## Na4 Te20 Tl15 (space group No. 5)
r2SCAN+rVV10 results
D_calc: 7.45 g/cm^3
signed distance to the hull of all other phases (positive above): 69 meV atom⁻¹
cohesive energy (E_coh): 2.64 eV per atom
electronic DOS g(EF): 0.31 per eV per atom

## O6 Ra1 Ru2 (space group No. 227)
r²SCAN results
magnetic moment: 0.00 μB/atom

## Mn1 N1 O7 Sr1 (space group No. 160)
r2SCAN+rVV10 results
magnetic moment: 0.00 μB/atom

## Cr3ReB2 (space group Pmc21)
r²SCAN results
D_calc: 10.16 g/cm^3
signed distance to the hull of all other phases (positive above): 30 meV atom⁻¹
cohesive energy (E_coh): 5.32 eV per atom
electronic DOS g(EF): 0.66 per eV per atom

## AgAlS2 (space group P3m1)
GW (G0W0@PBE) results
theoretical smallest valence-to-conduction band gap at the same k-point: 2.915 eV
experiment: AgAlS2 (I-42d): band gap 3.19 eV (the energy of the direct band-edge exciton, at 300 K, by thermoreflectance spectroscopy, on a single crystal)

## Ir, under biaxial strain of -3% in the (001) plane
optB88-vdW results
V/N: 14.1 Å³/atom
experiment: unstrained Ir (Fm-3m): volume 14.15 Å³/atom (diffraction)

## K1 Sb1 Zn1 (space group No. 187), under biaxial strain of +1.5% in the (0001) plane
PET-MAD-S 1.6 (machine-learned potential) results
E(ε) − E(0): 4.523 meV atom⁻¹
average of the two in-plane principal stresses (tension taken as positive): 1.497 GPa

## Cl1 In1 O1 (space group No. 59), gap: own, wavelength: 2000, thickness: 500
r2SCAN+rVV10 with independent particles and r2SCAN+rVV10's gap, where absorption reaches 1 per μm results
remark: by direct transitions alone, 0.55 eV above the indirect gap
E(α = 1 μm⁻¹): 3.62 eV